Computed values

zinc-blende BP (space group F-43m), uniaxial [111] strain of -1.2%; PBE; atomic volume 11.7 Å3/atom; vs measured: unstrained BP (F-43m): volume = 11.77 Å³/atom (diffraction)
Na2ZnGeO4 (space group Pc), gap: HSE06; the Bethe-Salpeter equation (on r2SCAN's bands); S_1 exciton binding energy (BSE) 0.599 eV